Compound, Symmetry, Case, Theory, Remark, Result, observed
anatase HfO2, -, at 3 gigapascals, HSE06+BSE, -, Eb (lowest direct exciton) 0.555 eV, -
Ba2TlTaO6, Fm-3m, on the lattice of Ra2TlTaO6, PBEsol, -, lowest q = 0 optical phonon frequency ν_opt (minus sign if imaginary) -104.9 1/cm; one-third of the trace of the high-frequency dielectric tensor 5.418; long-wavelength refractive index n∞ averaged over polarisation directions 2.328; ne − no 0.000, -
Pb, Pm-3n, -, r²SCAN, -, average volume per atom 31.9 Å³ per atom, Pb (Fm-3m): volume = 30.32 Å³/atom (diffraction)
In2 Te6 Zn3, R3, -, r2SCAN+rVV10, -, "spontaneous polarization Ps 49.0 μC/cm²; barrier height for polarisation switching, upper bound 141 meV per atom; upper bound on the polar well depth 141 meV per atom; upper bound on the theoretical polarization switching field 33.8 MV/cm; nonpolar reference energy per atom above the polar state 141 meV per atom", -
Al1 La3 Rh1, C2/m, -, r²SCAN, "metallic, and in good metals electrons carry most of the heat", B/G 2.72; P-wave velocity VP 3.18 km/s; shear sound velocity 1.58 km/s; vm 1.77 km/s; T_Debye 172 K; minimum lattice thermal conductivity κ_min 0.37 W m-1 K-1, -
Cu2 Ge1 V1, P4/mmm, -, r²SCAN, -, formation energy from the elements -0.07 eV/atom, -
half-Heusler HfPtGe, F-43m, +2.4% axial strain in the [001] direction, r²SCAN, -, calculated bandgap 1.20 eV, -
ordered CdBr1.5Cl0.5, Pm, -, r2SCAN+rVV10, -, basal spacing of the crystal 6.21 Å; closest interlayer contact distance 3.81 Å, -
Cl4 Na2 Yb1, I4/mmm, -, r2SCAN+SOC, doubtful: it includes the strain energy of another functional's geometry, formation energy from the elements -2.14 eV/atom, -
Cu2SiSe3, Cc, -, r²SCAN, -, average volume per atom 20.7 Å³ per atom, -
Ag1 H3 Pd1, P63/mmc, -, PBEsol, -, bulk elastic modulus 87 GPa, -
Nb1 Ta1 W1, Fmm2, -, r²SCAN, -, ħω_p 7.54 eV; square root of the mean-square Fermi velocity 6.35 ×10⁵ m/s; interconnect figure of merit ρλ 5.99 ×10⁻¹⁶ Ω m²; smallest principal plasma frequency 7.13 eV; maximum plasma energy ħω_p 8.24 eV; ρλ product along the best axis 5.10 ×10⁻¹⁶ Ω m², -
Al4 As4 In3 P3, R3m, -, PBEsol, -, transverse sound velocity vt of the polycrystalline aggregate 2.904 km/s; Debye temperature from elastic wave velocities 334.6 K, -
Au1 Co1 Ti2, P4/mmm, -, EAM (force field), doubtful: it relaxed to a cell whose proportions differ from the given one's by over 8%, average volume per atom 16.0 Å³ per atom, -
Tl2Ba2AgO6, C2/m, -, r²SCAN, -, formation energy from the elements -1.45 eV/atom, -
monoclinic InVO4, C2/m, -, r²SCAN, -, mean atoms-in-molecules (AIM) charge on In 2.07 e; mean atoms-in-molecules (AIM) charge on V 2.30 e; mean atoms-in-molecules (AIM) charge on O -1.09 e, -
Pd2 Sb1 Sc1, Immm, -, HSE06, -, N(E) within ~0.4 eV of EF 0.164 states/eV per atom; ΔE relative to Fm-3m -5.68 meV per atom, -
Cr1 Ga2 S4, P-1, at 600 kelvin, r2SCAN+rVV10, -, cubic anharmonic force as a percentage of the harmonic force at classical thermal displacements 28; % of heat-carrying phonon scattering from 4ph processes 13; 100 × κC/(κP + κC) 4, -
As14 Ba3 (010) surface, P21/c, "terminated by a half-occupied layer of BaAs2 over As, As, As, Ba, As, 2 As, 2 As, As, Ba, As, As, As and BaAs2", r2SCAN+rVV10, -, surface energy 0.48 J/m2, -
ordered CdS0.25Te0.75, P3m1, -, SevenNet-0 (machine-learned potential), -, G_Hill 8.99 GPa; modulus of elasticity (Hill average) 24.81 GPa; elastic constant C11 45.24 GPa; elastic constant C12 29.82 GPa; elastic constant C13 26.67 GPa; elastic constant C33 53.34 GPa, -
Cl6 Cs1 Sb1 Zn1, P312, -, r²SCAN, -, electron effective mass 1.36 m0, -
jeremejevite Al6(BO3)5F3, -, conduction electrons, r2SCAN with spin–orbit coupling, -, peak τ-scaled power factor σS²/τ at 300 K 3.1 ×10¹⁰ W/(m K² s); peak τ-scaled power factor σS²/τ at 600 K 7.9 ×10¹⁰ W/(m K² s); peak τ-scaled power factor σS²/τ at 900 K 12 ×10¹⁰ W/(m K² s), -
Fe3 Zn4, P63/m, -, r²SCAN, -, "maximum atomic magnetic moment μ_max 2.76 Bohr magnetons; magnetisation μ0M 1.02 T; magnitude of the spin polarisation P at the Fermi energy 19 %; lowest energy among non-FM spin configurations, referenced to FM 58 meV per magnetic atom", -
Co1 Ge1 Y1, Pnma, -, r²SCAN, -, elastic shear modulus 66.1 GPa; tensile modulus 161 GPa; Poisson's ratio 0.21; ρ 6.83 g cm⁻³; bulk modulus under hydrostatic loading 92.8 GPa; A^U 0.44, -
BiOI (001)/Cu2ZnSnS4 (100) junction, -, -, r2SCAN+rVV10, -, work of interfacial separation 0.199 J/m2, -
Ga1 In1 Sn3, P21/m, -, r²SCAN, -, mean atoms-in-molecules (AIM) charge on In 0.19 e; mean atoms-in-molecules (AIM) charge on Ga -0.02 e; mean atoms-in-molecules (AIM) charge on Sn -0.06 e, -
Cl6 Rh1 Tl2, R-3, -, r2SCAN+rVV10, -, magnetisation μ0M 0.050 T; electron spin polarisation at εF -55 %, -
B2 Pb1 Se4 (100) surface, I422, t_film = 7.4 Å, r²SCAN, -, VBM depth below vacuum 5.78 eV, -
Ga1 S1, R3m, -, r2SCAN+D4, -, "r2SCAN-BTE phonon thermal conductivity at 300 K, maximised over all directions 40.69 W m-1 K-1", -
AuSn4 (010)/RuSi (100) junction, -, -, r2SCAN+rVV10, -, shortest distance across the interface 2.66 Å; interface dipole barrier -0.257 eV, -
C54 RuAl2, -, -2% (001) biaxial strain, PBEsol, -, average volume per atom 13.3 Å³ per atom, -
Au3 Ga2 Zn1, Pmmn, -, r²SCAN, -, D(EF) 0.20 per eV per atom, -